DFT results

formula, symmetry, case, functional, remark, result, lab value
VCaKBr6, C2/c, -, r²SCAN+U+rVV10 shifted to the HSE06 gap, -, photon energy at which the direct absorption coefficient reaches 1 μm⁻¹ 2.88 eV; calculated absorption onset relative to the band gap 0.20 eV; photon energy at which the direct absorption coefficient reaches 10 μm⁻¹ 4.79 eV; optical absorption coefficient for vertical transitions at a wavelength of 589 nm 0.00 per μm; maximum theoretical PV efficiency for a 0.5-micrometer-thick absorber (direct absorption only) 4.5 %, -
C12H16Cl2CuN4O4, P21/c, -, HSE06 hybrid DFT, -, calculated smallest valence-to-conduction band separation at the same k-point 4.24 eV, -
TaLaON2, P2_1/c, -, r2SCAN meta-GGA, -, energy above the ground-state hull 10 meV per atom; atomization energy per atom 7.10 eV atom⁻¹; mass per unit volume 9.13 g/cm3; formation energy with SOC -2.238 eV atom⁻¹, -
Zr3CrS8, R-3m, at T = 300 K, r²SCAN+rVV10, -, cubic anharmonicity of the forces at classical thermal amplitudes as a percentage of the harmonic term 19; percent of heat-carrying phonon scattering due to four-phonon processes 10; tunnelling contribution as a percentage of thermal conductivity 3, -
amorphous HZO (Zr:Hf = 54:46), -, -, r²SCAN with HSE06's shift, a learned potential made the glass, calculated optical band gap E_g from the Tauc plot 5.190 eV; index of refraction (n) for 633 nm light 2.118, -
Fddd InOF(100) on F-43m GaP(110), -, -, r²SCAN+rVV10 with HSE06 band edges, -, barrier height for holes going from the film to the substrate -3.02 eV; barrier height for electrons going from the substrate to the film -2.09 eV, -
Y3CuIn5, P-62m, -, r2SCAN meta-GGA, -, "ε″ (interband, 0.5 eV) 65; ε″ (interband, 0.75 eV) 40; ε″ (interband, 1 eV) 28; ε″ (interband, 1.25 eV) 30; ε″ (interband, 1.5 eV) 23; ε″ (interband, 2 eV) 19", -
Sn4Ag2ZrHf, P4mm, -, optB88-vdW, doubtful: it includes the strain energy of another functional's geometry, formation energy from the elements -0.2 eV atom⁻¹, -
Sr2Rh2GeSi, P4mm, -, PET-OMat-S (machine-learned potential), without LO-TO splitting, highest optical phonon frequency at Γ 338 cm⁻¹, -
PaCuTlSe3, Cmcm, -, r²SCAN+rVV10, -, maximum spin moment within an atomic sphere 0.97 Bohr magnetons, -
Y3IrSi3, C2/m, -, r2SCAN meta-GGA, -, N(E_F) including spin-orbit coupling 0.49 per eV per atom; cohesive energy per atom with spin-orbit coupling (SOC) 5.66 eV atom⁻¹, -
Nb5V5Pd2, Pmmm, 1 + 1 superlattice, OFR2, -, power reflection coefficient at 589 nm 63.00 %; optical constant n at 589 nm 2.977; optical constant k at λ = 589 nm 4.046; optical constant n at 193 nm 0.870; optical constant k at λ = 193 nm 2.572, -
Hg2MgSe3, Imm2, "Nd substituting for Hg, under the most favorable growth conditions for the defect", r²SCAN+rVV10 with HSE06 band edges, -, formation energy ΔE_f with the Fermi level at the center of the bandgap 0.84 eV, -
Gd2NaF7, R-3m, -, r2SCAN meta-GGA, -, "hole effective mass in the ab plane 15 m_e; m*_h,∥c 12 m_e", -
Ir2AuSi2, I4/mmm, -, r2SCAN meta-GGA, -, formation energy from the elements -0.5 eV atom⁻¹, -
CoMn3, Pm-3m, -, RPA@PBEsol, doubtful: it includes the strain energy of another functional's geometry, formation energy from the elements 0.1 eV atom⁻¹, -
C14H17Cl3CuN2O2, P-1, -, r²SCAN+rVV10, -, energy above the ground-state hull 278 meV per atom; atomization energy per atom 4.57 eV atom⁻¹; mass per unit volume 1.67 g/cm3, -
SiMnSe4, C2/m, -1% isotropic strain within the (100) plane, HSE12s, -, calculated energy band gap 0.0 eV, -
MnAu2GeS4, I-4, -, PBEsol+DMFT, -, calculated energy band gap 0.7 eV, -
ReURbO6, Imm2, -, r²SCAN+U shifted to the HSE06 gap, -, calculated absorption onset relative to the band gap 0.21 eV; photon energy at which the direct absorption coefficient reaches 10 μm⁻¹ 1.06 eV; maximum theoretical PV efficiency for a 0.5-micrometer-thick absorber (direct absorption only) 23.1 %, -
PdMgTeO6, P-31c, at T = 300 K, r2SCAN meta-GGA, -, median mean free path Λ of thermal energy carriers 56 nm; median phonon group velocity (heat-carrying modes) 3.3 km s⁻¹; median relaxation time of heat-carrying phonons 14 ps, -
MgFe2O5, Cmcm, at 600 K, r²SCAN+U, -, cubic anharmonicity of the forces at classical thermal amplitudes as a percentage of the harmonic term 22; percent of heat-carrying phonon scattering due to four-phonon processes 11; tunnelling contribution as a percentage of thermal conductivity 21, -
Ag7MgBa2, P-4m2, -, r2SCAN meta-GGA, -, unscreened free-carrier plasma energy ħω_p 4.40 eV; lowest unscreened intraband plasma energy over electric-field directions 3.96 eV; lowest volume plasmon energy E_p 7.71 eV; quasi-static Q_LSPR (−ε_1/ε_2) at 633 nm 1.0; α_s (opaque sample) 30 %; visible light transmittance of a 10 nm film 37 %, -
Li2ZnSiO4, Pmn21, -, r2SCAN meta-GGA, -, largest phonon frequency in the Brillouin zone 993 cm⁻¹; highest Γ-point LO phonon wavenumber 993 cm⁻¹; centroid of the phonon DOS 456 cm⁻¹; θ_D (from mean phonon frequency) 875 K; width of the widest forbidden frequency range between phonon bands 164 cm⁻¹; zero-point vibrational energy (ZPVE) 84.9 meV per atom, -
KHo(SO4)2·H2O, P2_1/c, -, r²SCAN shifted to the HSE06 gap, -, n_∞ 1.60; clamped-ion dielectric permittivity ε(∞) 2.55; optical constant n at 589 nm 1.61; long-wavelength refractive-index anisotropy 0.020; Δn(589 nm) 0.021; Abbe coefficient 79, "refractive index 1.579 (single crystal, at 488 nm, middle principal value, 298 K)"
Ca4B2O6BrCl, P3m1, -, r2SCAN meta-GGA, -, static relative permittivity 13, -
GaSe2, P-1, -, r²SCAN and r²SCAN+rVV10, -, static relative permittivity 10, -
GaLiCl4, I-4, under 2 GPa pressure, HSE06+BSE, -, E_b^exc of the direct-exciton ground state 1.468 eV; lowest bright exciton energy 4.743 eV; n at 589 nm including e–h interaction 1.853, -
Zn2GeSiP4, I-4, -, r²SCANh, -, formation energy from the elements -0.4 eV atom⁻¹, -
BiGa2Au9, P6/mmm, -, r2SCAN meta-GGA, -, volume-normalized absorption cross section of a small nanosphere in water (400–700 nm) 16 μm²/μm³; volume-normalized absorption cross section of a small nanosphere in water (700–1350 nm) 3.0 μm²/μm³, -
schreibersite (Fe3P), -, -, RPBE, -, bulk elastic modulus 161 GPa, "bulk modulus 162.4 GPa (tetragonal schreibersite-type, 300 K, single-crystal and powder XRD in diamond anvil cell)"
AgSiBO4, I-4, -, r2SCAN meta-GGA, without LO-TO splitting, highest optical phonon frequency at Γ 1057 cm⁻¹, -